[r²SCAN+rVV10] cubic PdNiTl2Cl6 (Fm-3m): ρ = 5.74 g/cc, decomposition energy ΔE_d (compound minus competing phases) = 31 meV atom⁻¹, cohesive energy (E_coh) = 3.22 eV/atom
[DFT (PBEsol)] SiSe2 (I-42d) (remark: without LO-TO splitting): top zone-centre optical mode = 444 1/cm [experiment: SiSe2 (bulk chain structure of edge-sharing tetrahedra, Ibam): highest zone-centre phonon = 515 cm⁻¹ (Raman)]